Computed values

GW (G₀W₀@PBE) run on SiC (space group P3m1, No. 156), (0001) in-plane biaxial strain of +0.75% finished: calculated energy band gap = 1.4 eV [lab value: unstrained SiC (hexagonal, P63mc): band gap 2.86 eV (single crystal)]
HSE06 run on InGe2Cl6F (space group P-6m2) finished: calculated energy band gap = 2.4 eV
r²SCAN+rVV10+SOC run on TiSbI (space group P3m1, No. 156), under 1 GPa (remark: doubtful: the gap is so narrow that the bands may be crossed or inverted) finished: calculated energy band gap = 0.0 eV
PBEsol run on zinc-blende ZnSe (space group F-43m), +1.5% biaxial strain in the (001) plane finished: calculated energy band gap = 1.1 eV [lab value: unstrained ZnSe (zincblende, F-43m): band gap 2.67 eV]
G0W0 with spin-orbit coupling run on AuSiSb (space group R3m, No. 160) finished: calculated energy band gap = 1.0 eV
GW (G₀W₀@PBE) run on rock-salt MgSe (space group Fm-3m) finished: calculated energy band gap = 2.9 eV [lab value: MgSe (zinc blende, F-43m): band gap 4.05 eV (300 K)]
HSE06 run on Rh2O3(II)-type Al₂O₃ finished: calculated energy band gap = 7.5 eV [lab value: Al2O3 (α, R-3c): band gap 8.8 eV (direct)]
HSE06 run on InAlP2S8 (space group P222) finished: calculated energy band gap = 3.5 eV
PBEsol run on TaW₇ (space group Pm-3, No. 200) finished: calculated energy band gap = 0.0 eV
GW (G₀W₀@r²SCAN) run on MoZnO₄ (space group P-1, No. 2) finished: calculated energy band gap = 5.9 eV [lab value: optical gap 3.96 eV (roughly, as the cut-off of a 2 mm thickness, at an unstated temperature, by optical transmission, on a single crystal)]
PBE run on Ta₂TiN₃ (space group P-6m2, No. 187) finished: calculated energy band gap = 0.0 eV
HSE06 run on Li₄RbCl₅ (space group I-4, No. 82) finished: calculated energy band gap = 6.7 eV
HSE06 run on Ba2ScVO6 (space group Fm-3m) finished: calculated energy band gap = 2.7 eV
HSE06 run on BaZrF6 (space group Fm-3m) finished: calculated energy band gap = 9.2 eV
PBE run on TaNbMo2O8 (space group P-1) finished: calculated energy band gap = 0.0 eV
B3LYP run on TiZrSrBaO₆ (space group F-43m, No. 216), (001) in-plane biaxial strain of -1% finished: calculated energy band gap = 4.2 eV
r2SCAN run on Co₃NiLiO₈ (space group R-3m, No. 166) finished: calculated energy band gap = 0.0 eV
HSE06 run on SnMgLi₂Te₄ (space group I-42m, No. 121) finished: calculated energy band gap = 1.8 eV
r²SCANh run on Al₄YN₅ (space group C2/m, No. 12) finished: calculated energy band gap = 3.0 eV
PBE run on Cu4FeS5 (space group Cmc21) finished: calculated energy band gap = 0.0 eV
r2SCAN run on Ta₃Li₄Na₅S₁₂ (space group P2/c, No. 13) finished: calculated energy band gap = 2.0 eV
r²SCAN+rVV10 run on PdAgNaBr₆ (space group R3, No. 146) finished: calculated energy band gap = 0.7 eV
G0W0 with spin-orbit coupling run on SnZrO₃ (space group Pnma, No. 62) finished: calculated energy band gap = 3.7 eV
GW (G₀W₀@PBE) run on wurtzite AlSb, applied [1-100]–[0001] shear of +3% finished: calculated energy band gap = 1.6 eV [lab value: unstrained AlSb (zincblende, F-43m): band gap 1.63 eV]